Simulation summary

Task: estimate the SevenNet-l3i5 (machine-learned potential) result for ZrTaO4F [P2221].
Answer: isotropic shear modulus μ (Hill approximation) 59.13 GPa, E_VRH 156.1 GPa, ω_max(Γ) of the simulation cell 865.9 cm-1, Poisson's ratio ν_H in the Hill approximation 0.320, polycrystalline P-wave velocity 6.033 km s⁻¹ and polycrystalline transverse sound velocity 3.104 km s⁻¹

Task: estimate the PBEsol result for MgScPt [P-62m] (remark: without LO-TO splitting).
Answer: maximum zone-center phonon frequency (no LO-TO splitting) 343 cm-1

Q: What does r2SCAN give for GeSi2 [I41/amd] (biaxial ε_∥ = +2.4%, (001) plane)?
A: The strain perpendicular to the (001) plane is -1.715 %.

Q: What does PBEsol+D3 give for neutral selenium on the copper site (Se_Cu) in a sheet of CuBiSeTe (32-atom supercell) (remark: doubtful)?
A: The E_vac − E_F is 4.8 eV.

Task: estimate the r2SCAN result for CdZnS2 [Pna21].
Answer: pressure coefficient of the band gap dE_g/dP 46.8 meV/GPa, computed dE_g/d ln V -3.22 eV, computed slope of the minimum direct gap vs. ln(V/V_0) -3.22 eV and inverse volume compressibility 68.8 GPa
When Cd0.5Zn0.5S (alloy) is measured, the pressure slope of the gap is 53 meV/GPa.

Task: estimate the PBEsol result for NaAlSnTeSe3 [P1] (at 6 gigapascals).
Answer: volume per atom 24 Å3/atom

Task: estimate the r2SCAN+rVV10 result for Ba3Pd2As3 [Cmcm].
Answer: shear modulus G 28.3 GPa, modulus of elasticity in tension 72.4 GPa, Poisson's ratio ν 0.28, density ρ 6.52 g/cm^3, inverse volume compressibility 55.0 GPa and elastic anisotropy index Aᵁ 0.16

Q: What does r2SCAN give for cubic YOF [F-43m] (at 300 K)?
A: The cubic anharmonicity of the forces at classical thermal amplitudes as a percentage of the harmonic term is 15, the four-phonon share of heat-carrying phonon scattering in per cent is 5 and the 100 × κ_C/(κ_P + κ_C) is 3.

Task: estimate the vdW-DF3-opt2 result for wolframite-type manganese(II) tungstate.
Answer: B_0 134 GPa
Experimentally, it has a bulk modulus of 131 GPa (single crystal, high-pressure single-crystal diffraction of Macavei and Schulz).

Task: estimate the r2SCAN result for Ca2PaN3 [Immm].
Answer: EFG tensor eigenvalue V_zz for Ca -2.24 ×10²¹ V/m², η of the EFG at Ca 0.41, absolute value of the nuclear quadrupole coupling constant of calcium 2.21 MHz, Ca NQR frequency ν_NQR (highest line) 0.465 MHz, EFG tensor eigenvalue V_zz for Pa -44.5 ×10²¹ V/m² and η of the EFG at Pa 0.38

Q: What does r2SCAN with HSE06 band edges give for As on Si's site in 27R-SiC [R3m] (site 3a at 0 0 0.3, in the growth that favours it most)?
A: The defect formation energy of the +1 charge state for E_F at the valence band edge is 0.12 eV and the defect formation energy of the 0 charge state for E_F at the valence band edge is 2.98 eV.

Task: estimate the r2SCAN+rVV10 result for K4Au2BiAs [Amm2].
Answer: n(Bi 6p) per atom summed over filled states 4.4, band center ε_6p − E_VBM of occupied Bi states -1.33 eV, n(As 4s) per atom summed over filled states 1.8, band center ε_4s − E_VBM of occupied As states -9.98 eV, n(As 4p) per atom summed over filled states 4.4 and band center ε_4p − E_VBM of occupied As states -1.59 eV

Q: What does r2SCAN+rVV10 give for Sn6PTe3S2 [C2/m]?
A: The density of states at the Fermi level is 0.29 per eV per atom.

Task: estimate the r2SCAN result for migration of the Ti_Sc–V_Sc pair in bixbyite scandium(III) oxide (-2 charge state).
Answer: migration barrier for 3D diffusion 2.87 eV and highest transition-state energy among solute hops 2.87 eV

Task: estimate the PBEsol+DMFT result for MgScTi [P3m1].
Answer: largest local d moment surviving at long times in the paramagnet 0.293 Bohr magnetons, highest instantaneous on-site magnetic moment of the d electrons 1.746 Bohr magnetons and quasiparticle mass enhancement factor m*/m_b 1.162

Q: What does r2SCAN+rVV10 give for C12H12CuN2O2S [P-1]?
A: The H–C nearest-neighbor distance is 1.08 Å, the N–C nearest-neighbor distance is 1.18 Å, the C–O nearest-neighbor distance is 1.35 Å, the closest C–C contact distance is 1.37 Å, the C–S nearest-neighbor distance is 1.62 Å and the N–Cu nearest-neighbor distance is 1.91 Å.

Q: What does AM05 give for the (010) facet of LaPdCuSn2 [P21/m] (t_film = 11.1 Å) (remark: doubtful: it includes the strain energy of another functional's geometry)?
A: The surface formation energy is 1.2 J/m^2.

Task: estimate the r2SCAN result for NiMnS4 [Imma].
Answer: enthalpy of formation -0.5 eV atom⁻¹

Q: What does r2SCAN give for Sc4Mg3Au [P4/mmm]?
A: The avg. Bader vol. (Sc) is 16.1 Å3, the avg. Bader vol. (Mg) is 25.9 Å3 and the avg. Bader vol. (Au) is 34.3 Å3.

Q: What does r2SCAN give for Pd2Cu2Ag3 [Cmmm]?
A: The avg. Bader vol. (Pd) is 16.6 Å3, the avg. Bader vol. (Cu) is 11.5 Å3 and the avg. Bader vol. (Ag) is 16.2 Å3.

Q: What does r2SCAN give for Y2CN2O2 [P63/mmc]?
A: The enthalpy of formation is -2.4 eV atom⁻¹.

Task: estimate the r2SCAN+rVV10 result for Ca(111) on C-ended WC(0001) (tungsten carbide structure).
Answer: reversible work per unit area to separate the interface into two free surfaces 3.92 J/m^2, work of adhesion (capped at twice the metal surface energy) 1.12 J/m^2, wetting angle 0 degrees and interface distance d_int 1.63 Å

Q: What does LDA give for BeMg2Se2Te [P3m1]?
A: The m_h* (harmonic average over directions) is 0.396 m₀.

Task: estimate the r2SCAN+rVV10 result for RbSnS3 [P-1].
Answer: EFG tensor eigenvalue V_zz for Rb 2.42 ×10²¹ V/m², η of the EFG at Rb 0.17, absolute value of the nuclear quadrupole coupling constant of rubidium 7.81 MHz, Rb NQR frequency ν_NQR (highest line) 3.92 MHz, EFG tensor eigenvalue V_zz for Sn -5.34 ×10²¹ V/m² and η of the EFG at Sn 0.33